When Rb3Zr2P5S18 (space group Cc) is calculated with r2SCAN+rVV10, the C44 is 5.0 GPa, the C55 is 5.6 GPa, the C66 is 12.9 GPa, the C15 is 0.6 GPa, the C25 is 0.0 GPa and the C35 is -1.0 GPa. We ran r2SCAN on GaCoAu4 (space group Cmmm) and found that its B0 is 142 GPa. When Ga2CrV3N2 (space group P3m1) is calculated with r2SCAN, the C11 is 295 GPa, the C12 is 64.0 GPa, the C13 is 109 GPa, the C33 is 303 GPa, the C44 is 128 GPa and the C14 is 3.7 GPa. We ran G₀W₀@r2SCAN+U on spinel manganese ferrite (at the r2SCAN+U geometry) and found that its theoretical band gap Eg is 1.81 eV. Experimentally, MnFe2O4 (Fd-3m) has an optical gap of 1.5 eV (nanostructure, 6 nm, diffuse reflectance). We ran r2SCAN+U on VHfSi2O7 (space group C2) (calculated at 300 K) and found that its median mean free path of heat carriers is 59 nm, its median heat-carrier speed is 3.4 km/s and its κ-weighted median phonon relaxation time is 15 ps. When a Cl substitutional on O in K4SnO4 (potassium orthostannate) (space group P-1) (Wyckoff position 2i (0.13, 0.66, 0.58), at the chemical potential limit that most favours the defect) is calculated with r2SCAN with HSE06 band edges, the defect formation energy ΔHD,q (q = -1, EF = EV) is 5.70 eV. We ran r2SCAN+rVV10 with HSE06 band edges on O on As's site in HgGa4As4Se (space group R3m) (site 3a at 0 0 0.05) and found that its (+/-) charge transition level above the VBM is 0.54 eV and its (+/-) charge transition level below the CBM is 0.44 eV. When NiMo2W (space group R-3m) (lattice parameters set to NbMo2Ni values) is calculated with HSEsol, the electronic density of states near the Fermi level (within about 0.2 eV) is 0.672 states/eV per atom and the ⟨vF⟩ is 5.351 10⁵ m/s.